Calculated properties

Pt2GeSi (P4mm) / DFT-PBEsol / resistivity at 300 K: 12 μΩ cm
UO3 (Pm-3m) / DFT-HSE06 / calculated band gap: 3.2 eV [experiment: band gap = 2.17 eV (experimental value quoted from Idriss)]
corundum-type indium oxide (R-3c, no. 167) / DFT-PBEsol (remark: doubtful) / mean electronic relative permittivity: 5.154 / long-wavelength refractive index (mean over directions): 2.270 [experiment: In2O3 (Ia-3): electronic permittivity = 4.5; In2O3 (cubic, Tl2O3 type, Ia-3): refractive index = 2.08 (at 589.3 nm)]
Cd2STe (R-3m, no. 166) / DFT (LDA) / calculated band gap: 0.0 eV
ZrW2B4 (Immm), wavelength: 633, thickness: 10 / DFT-PBEsol / yellowness b*: 5 / chroma C*: 5 / share of sunlight that a flat surface absorbs: 37 % / transmittance of daylight through a film 10 nm thick: 20 % / width of the hyperbolic range of photon energy: 0.00 eV / contrast of the reflectance between polarisations at 633 nm: 3 points
Ta5Nb6Re3Os4 (Cmmm, no. 65) / DFT-r2SCAN / volume: 16 Å³ per atom
Ti4O5 (I4/m, no. 87), compare: mixture / RPBE / volume in RPBE: 10.45 Å³ per atom / formation energy in RPBE: -2.497 eV per atom
strontium cerate (P3m1, no. 156), biaxially strained by -1.5% in the (0001) plane / SevenNet-0 (machine-learned potential) / energy relative to the unstrained cell: 4.951 meV/atom / mean in-plane stress, positive in tension: -3.426 GPa
Li2HgSiTe4 (I-42m) / DFT-r2SCAN / energy of formation: -0.5 eV per atom
Pb2SnS3 (I4/mmm), on the lattice of Pb2SnSe3 / DFT-PBEsol / mean distance to the nearest neighbour: 2.974 Å / mean distance from the S site to its 6 nearest neighbours: 3.026 Å
YRu2Si2 (I4/mmm, no. 139), with the lattice vectors of LaRu2Si2 / DFT-r2SCAN / density of states within about 0.2 eV of the Fermi level: 0.450 states/eV per atom / Drude plasma energy (mean over directions): 4.440 eV / Drude plasma energy (in the basal plane): 4.006 eV / Drude plasma energy (along c): 5.200 eV / resistivity times mean free path, ρλ (mean over directions): 14.67 10⁻¹⁶ Ω m² / resistivity times mean free path, ρλ (in the basal plane): 17.43 10⁻¹⁶ Ω m²
TaSe2 (P63/mmc), sheet, 5 layers / DFT-PBE (remark: doubtful: it includes the strain energy of another functional's geometry) / cleavage energy: -0.1 J/m²
W3Ag (Cmmm, no. 65) / DFT-PBE / density of states within about 0.2 eV of the Fermi level: 0.649 states/eV per atom / mean Fermi velocity: 5.094 10⁵ m/s
LiPt2CuH (P4/mmm, no. 123) / DFT-r2SCAN / density: 13.78 g/cm³ / energy above competing phases: 41 meV/atom / cohesive energy: 4.19 eV/atom / states at Fermi level: 0.29 per eV per atom
ReSSe (R3m, no. 160), 2D sheet, 1 monolayer / PBE+D3(BJ) / cleavage energy: 0.6 J/m²
TlScSe2 (R-3m, no. 166) / r2SCAN+rVV10 / lowest optical vibration at Γ: 48 cm⁻¹ / highest vibration at Γ, with the longitudinal shift: 296 cm⁻¹
ferroelectric orthorhombic zirconia / r2SCAN, of the electrons alone, at long wavelengths / refractive index: 2.245 / birefringence: 0.068 [experiment: ZrO2 (baddeleyite, P21/c): size of the birefringence = 0.07 (single crystal, at 589 nm); ZrO2 (phase not stated): refractive index = 2.13]
L1₁-ordered PtCu, +4.5% strain applied along the [0001] axis / DFT (LDA) / volume: 13 Å³ per atom
YZrAu2 (Fm-3m, no. 225) / DFT-PBE / bulk modulus: 106 GPa
Ca3UN4 (I4/mmm, no. 139) / DFT-PBE / density: 5.76 g/cm³ / cohesive energy: 5.41 eV/atom
LiAgAl2 (P4/mmm, no. 123) / DFT-r2SCAN / density: 4.44 g/cm³ / energy above competing phases: 49 meV/atom / states at Fermi level: 0.30 per eV per atom
TiMoN (R3m, no. 160) / DFT-PBEsol (remark: without LO-TO splitting) / top optical phonon: 601 cm⁻¹
NaVMoO6 (P-1, no. 2) / DFT-r2SCAN (remark: without LO-TO splitting) / top optical phonon: 1003 cm⁻¹
Ruddlesden-Popper strontium orthotitanate, biaxially strained by -1% in the (001) plane / DFT-PBEsol / lowest optical phonon at the zone centre (negative if imaginary): 119.0 cm⁻¹ / mean lattice thermal conductivity at 300 K: 6.101 W/(m K) / lattice thermal conductivity across the c axis at 300 K: 6.722 W/(m K) / lattice thermal conductivity along the c axis at 300 K: 4.857 W/(m K) / mean lattice thermal conductivity at 300 K with a single isotope of each element: 6.123 W/(m K) [experiment: Sr2TiO4 (I4/mmm): thermal conductivity = 2.9 W/(m K) (film, 200 nm, along c, 295 K, time-domain thermoreflectance)]